Laboratory data

NiO (R-3m): Maximum enthalpy of mixing of rock-salt NiO-MnO solid solutions, at about 50% Mn on the Ni sites, per mole of (Ni,Mn)O relative to NiO and MnO, at 900-1200 C (positive means endothermic; uncertainty 150 cal/mol) by measurement -> value 850 cal/mol